PbO (Pm-3m) was studied in B1WC, where its volume per atom equals 15.5 Å³ per atom. Experiment gives PbO (P4/nmm) a volume of 19.67 Å³/atom (182 K, diffraction).
Ba₃MgGeN₄ (Pnna, no. 52) was studied in r²SCAN, where its phonon cutoff frequency equals 635 cm-1, its average phonon frequency equals 275 cm-1, its Debye temperature θD from the average phonon frequency equals 528 K, its max. phononic bandgap width equals 12 cm-1, its vibrational zero-point energy equals 51.2 meV atom⁻¹ and its isochoric specific heat capacity (298 K) equals 0.331 J/g·K.
Within r²SCAN, gallogermanate iodide sodalite (Na₄Ga₃Ge₃O₁₂I) is found to have an εs of 6.0.
Within optB88-vdW, the magnesium palladium silicide Mg₂Pd₃Si (R3̄m, no. 166) is found to have an electronic density of states near the Fermi level (within about 0.4 eV) of 0.268 states/eV per atom.
Within r²SCAN+rVV10, amorphous Al79Hf16Ta5 oxide (remark: a learned potential made the glass; this method failed its lab check; its conductivities tend to be low) is found to have an Allen–Feldman thermal conductivity κAF at T = 600 K of 1.44 W m⁻¹ K⁻¹.
Within r²SCAN, the Cu-Ga-Al compound CuGaAl₂ (P4/mmm, no. 123) is found to have a perceptual lightness L* of 93, a CIELAB a* (+ red, − green) of 1, a CIE b* of -1 and a C*ab of 1.
The Cr_Si defect in amorphous Na₂₂.₂₂Si₂₂.₂₂O₅₅.₅₆ was studied in HSE (remark: this method failed its lab check; a learned potential made the glass; HSE06 spreads holes too much in silica; the carrier often lies away from the defect), where its standard deviation of the (+2/+1) trap level above EV among sites equals 0.28 eV.
the Sc-Rh-Au compound Sc₂Rh₂Au (P4/mbm, no. 127) was studied in r²SCAN, where its ρλ along the worst axis equals 28.9 ×10⁻¹⁶ Ω m².
Within r²SCAN, ZnGeAsP (R3m, no. 160) is found to have a bulk modulus B of 70 GPa.
Within HSE06 with spin–orbit coupling, holes in the valence band of silver magnesium gallium selenide AgMgGaSe₃ (Cm, no. 8) is found to have an absolute Seebeck coefficient S(T = 900 K) at doping level N = 1e+18 cm⁻³ of 683 μV K⁻¹, an absolute Seebeck coefficient S(T = 900 K) at doping level N = 1e+19 cm⁻³ of 486 μV K⁻¹, an absolute Seebeck coefficient S(T = 900 K) at doping level N = 1e+20 cm⁻³ of 288 μV K⁻¹ and an absolute Seebeck coefficient S(T = 900 K) at doping level N = 1e+21 cm⁻³ of 99 μV K⁻¹.
Within r²SCAN+rVV10, Zn₂TeSe (R3m, no. 160) is found to have a BTE-calculated LTC along the a axis at 300 K using r2SCAN of 12.32 W m⁻¹ K⁻¹, a κL along b at 300 K (r2SCAN, phonon BTE) of 12.32 W m⁻¹ K⁻¹, a lattice thermal conductivity along [001] at 300 K obtained by solving the BTE with r2SCAN force constants of 11.59 W m⁻¹ K⁻¹, a phonon mean free path at 50% cumulative lattice thermal conductivity at 300 K (BTE, r2SCAN) of 99.4 nm, a direction-averaged phonon thermal conductivity of the isotopically pure crystal at 300 K from the Boltzmann transport equation with r2SCAN of 12.61 W m⁻¹ K⁻¹ and a 4-phonon to total scattering rate ratio for heat-carrying modes (phonon BTE, r2SCAN, 300 K) of 17.3 %.
The Naᵢ⁰ defect in cesium sodium iron bromide Cs₂NaFeBr₆ (I4/mmm, no. 139) (30-atom supercell) was studied in HSE (remark: not the ground state), where its calculated E_gap (HOMO-LUMO) equals 0.876 eV, its net spin magnetic moment per cell equals 14 Bohr magnetons and its largest on-site spin moment equals 4.114 Bohr magnetons.
Within WC, Al2CTe (I-42d) is found to have an average electron effective mass of 0.29 m₀.
Sn₅S₂Te₃ (Cm, no. 8) was studied in PET-OMat-S (machine-learned potential), where its formation energy per atom equals -0.33 eV atom⁻¹.
the rubidium indium hydride RbInH₂ (Pnma, no. 62) was studied in r²SCAN, where its convex hull distance ΔE_hull equals 12 meV atom⁻¹, its cohesive energy equals 2.18 eV atom⁻¹ and its density equals 3.75 g/cm³.
the thallium cerium chloride Tl₂CeCl₆ (P2₁/c, no. 14) was studied in r²SCAN+rVV10, where its shortest Ce–Cl distance equals 2.62 Å and its shortest Tl–Cl distance equals 3.20 Å.
Within r²SCAN with spin–orbit coupling, electron transport in chalcopyrite AgGaSe₂ is found to have a maximum PF/τ at 300 K of 1.2 ×10¹⁰ W/(m K² s), a maximum PF/τ at 600 K of 3.3 ×10¹⁰ W/(m K² s) and a maximum PF/τ at 900 K of 6.0 ×10¹⁰ W/(m K² s).
Within r²SCAN, the chromium tantalum selenide Cr₃TaSe₈ (P6₃/mmc, no. 194) is found to have a highest magnetic moment on any atom of 2.41 Bohr magnetons, a saturation magnetic polarisation Js of 0.00 T and an energetic preference for ferromagnetism over the lowest-lying alternative ordering of -91 meV per magnetic atom.
Rb₆HCl₂F₃ (C2/m, no. 12) was studied in HSE, where its calculated direct band gap equals 5.08 eV and its calculated Eg (with SOC) equals 4.73 eV.
Within PBEsol with the coupling to phonons, Ti₂Nb₂C₃Cl₂ (P3̄m1, no. 164) is found to have an electronic specific heat coefficient γ of 10.24 mJ/(mol K²).
La2PtAl6Ge4 (R-3m) was studied in r²SCAN, where its bulk modulus B equals 84 GPa.
Within r²SCAN with HSE06 band edges, the Hᵢ defect in gallium oxide Ga₂O₃ (Pbcn, no. 60) (under the most favorable growth conditions for the defect) is found to have a formation energy in the +1 charge state with the Fermi level at the valence band maximum of -1.42 eV and a formation energy in the 0 charge state with the Fermi level at the valence band maximum of 2.86 eV.
Within r²SCAN, the Mg-Au-Al compound Mg₃Au₄Al₄ (Immm, no. 71) is found to have a bulk modulus B of 95 GPa.
Within r²SCAN, the thallium silver rhodium fluoride TlAg₂RhF₆ (R3̄, no. 148) is found to have a principal EFG component Vzz at the Tl site of 4.65 ×10²¹ V/m², a η of the EFG at Tl of 0.00, a principal EFG component Vzz at the Ag site of 8.23 ×10²¹ V/m², a η of the EFG at Ag of 0.00, a principal EFG component Vzz at the Rh site of -1.81 ×10²¹ V/m² and a η of the EFG at Rh of 0.00.